DFT results

With Eliashberg theory (on r2SCAN's linear response, with PBEsol's spin-orbit correction), we obtain for hexagonal TaSi₂ a linear specific heat coefficient γel (r2SCAN, incl. any SOC correction) of 3.15 mJ/(mol K²), an anisotropic Eliashberg Tc (r2SCAN, with any spin-orbit correction) of 0.5 K, an electron-phonon coupling parameter λel-ph of 0.40, a superconducting Tc within the isotropic approximation to Eliashberg theory of 0.4 K, a r2SCAN London penetration depth λL in the clean limit, including any SOC correction of 64 nm and a clean-limit coherence length (r2SCAN, with any SOC correction) of 1100 nm. Measurements on it find a Sommerfeld coefficient of 3.21 mJ/(mol K²) (low-temperature specific heat) and a superconducting temperature of 0.35 K (on a single crystal).